Calculated properties

Calculations on MnP-type NiSi (Pnma) with r²SCAN yield an electron phonon coupling lambda of 0.23, a three lowest branches share of lambda of 26 %, a superconducting temperature of 0.00 K, a superconducting temperature anisotropic of 0.00 K, a Sommerfeld coefficient with phonon enhancement of 1.4 mJ/(K² mol of formula units) and a states of both spins at Fermi level of 0.25 per eV per atom. Experiment gives NiSi (Pnma) a Sommerfeld coefficient of 1.73 mJ/(mol K²). Calculations on CdGa2SnAs4 (I-42m) with r²SCAN+rVV10 yield an isochoric heat capacity (50 K) of 65.6 J/(mol K), an isochoric heat capacity (100 K) of 128.0 J/(mol K), an isochoric heat capacity (200 K) of 175.2 J/(mol K), an isochoric heat capacity (298 K) of 188.0 J/(mol K), an isochoric heat capacity (600 K) of 196.8 J/(mol K) and an isochoric heat capacity (1000 K) of 198.4 J/(mol K). With r²SCAN, we obtain for CrCo3 (I4/mmm) an energy above hull of 173 meV/atom, a cohesive energy of 4.24 eV/atom, a states at Fermi level of 0.93 per eV per atom, an unenhanced Sommerfeld coefficient of 8.72 mJ/(mol K²) and a density of 8.53 g/cm³. With r²SCAN, we obtain for Sr2Pd3Al5 (Ibam, orthorhombic) an energy above hull of 61 meV/atom, a cohesive energy of 4.04 eV/atom, a states at Fermi level of 0.42 per eV per atom, an unenhanced Sommerfeld coefficient of 10.0 mJ/(mol K²) and a density of 5.16 g/cm³. Calculations on CoZn2Si (P63/mmc, hexagonal) with r²SCAN yield an energy above hull of 75 meV/atom, a cohesive energy of 3.25 eV/atom, a states at Fermi level of 0.23 per eV per atom, an unenhanced Sommerfeld coefficient of 2.16 mJ/(mol K²) and a density of 6.99 g/cm³. Calculations on Cr2AsSe (P-6m2, hexagonal) with r²SCAN yield an energy above hull of 11 meV/atom, a cohesive energy of 3.65 eV/atom, a states at Fermi level of 0.22 per eV per atom, an unenhanced Sommerfeld coefficient of 2.04 mJ/(mol K²) and a density of 5.94 g/cm³. Calculations on Sr2Au4In5 (Immm) with r²SCAN yield an energy above hull of 108 meV/atom, a cohesive energy of 3.16 eV/atom, a states at Fermi level of 0.36 per eV per atom, an unenhanced Sommerfeld coefficient of 9.3 mJ/(mol K²), a density of 9.56 g/cm³ and a formation energy with spin-orbit coupling of -0.495 eV/atom. Calculations on HfZr2Al (P4/mmm, tetragonal) with r²SCAN yield an energy above hull of 96 meV/atom, a cohesive energy of 5.54 eV/atom, a states at Fermi level of 0.98 per eV per atom, an unenhanced Sommerfeld coefficient of 9.24 mJ/(mol K²), a density of 7.57 g/cm³ and a formation energy with spin-orbit coupling of -0.213 eV/atom.